Computed values

Compound & Symmetry & Functional & Remark & Result & observed \\
\hline
WZr$_2$Si$_2$ & P4/mbm, tetragonal & MGGAC & - & DOS within ~0.4 eV of E$_F$ 0.332 states/eV per atom & - \\
IrRu$_5$Hf$_6$ & Immm, orthorhombic & DFT (r2SCAN) & - & bare conduction-electron plasma energy E$_p$ 4.06 eV; minimum unscreened plasma energy over polarizations 3.87 eV; lowest plasmon energy 15.61 eV; total solar absorptance of an opaque surface 47 %; daylight transmission at 10 nm thickness 25 %; hyperbolic bandwidth 0.00 eV & - \\
MnZnTe$_2$ & R3m, rhombohedral & hybrid DFT (HSE06) & - & calculated min. direct gap 2.32 eV; calculated E$_g$^SOC 2.20 eV & MnZnTe2 (alloy, F-43m): optical gap = 2.0 eV (UV-vis-NIR absorption edge) \\
K$_3$BiP$_2$O$_8$ & P2$_1$/m, monoclinic & DFT (r2SCAN) & - & Bader volume averaged over K sites 18.1 Å³; Bader volume averaged over Bi sites 16.9 Å³; Bader volume averaged over P sites 2.8 Å³; Bader volume averaged over O sites 15.5 Å³ & - \\
RbLi2BiBr5Cl & P1 & DFT (LDA) & doubtful: it includes the strain energy of another functional's geometry & ΔH$_f$ -1.5 eV/atom & - \\
4H-CrBaO$_3$ & - & r²SCAN+U & - & ρ$_{calc}$ 6.13 g cm⁻³ & - \\
Bi$_2$TmO$_4$I & P4/mmm, tetragonal & GW (G₀W₀@r²SCAN) & 4f levels left out & calculated band gap E$_g$ 2.8 eV & - \\
TaGaSr$_2$O$_6$ & I4/m, tetragonal & DFT (r2SCAN) & - & in-plane (ab) electron effective mass 2.0 m0; effective mass of electrons along the crystallographic c axis 1.1 m0 & - \\
P-3m1 CaMg2As2(10-11) on P-4m2 AlInP2(100) [zincblende (110)] & - & r²SCAN+rVV10 & - & W$_{sep}$ 0.58 J m⁻²; closest atomic contact across the interface 2.50 Å; dipole-induced potential shift at the interface -1.32 eV & - \\
FeZnCa$_2$O$_6$ & R-3, rhombohedral & hybrid DFT (HSE06) & - & calculated single-spin-channel band gap 3.36 eV & - \\
PdY$_3$Ge$_3$ & C2/m, monoclinic & DFT (r2SCAN) & - & EFG tensor eigenvalue V$_{zz}$ for Pd 5.59 ×10²¹ V/m²; asymmetry parameter η of the Pd EFG tensor 0.08; Pd quadrupolar coupling magnitude 89.2 MHz; highest ν$_{NQR}$(Pd) 26.7 MHz & - \\
crystalline TaAlN2 on amorphous HfO2 with 4.5 O/nm² between them & - & DFT (r2SCAN) & a learned potential made the glass; this method failed its lab check & gate electrode EWF 4.150 eV & - \\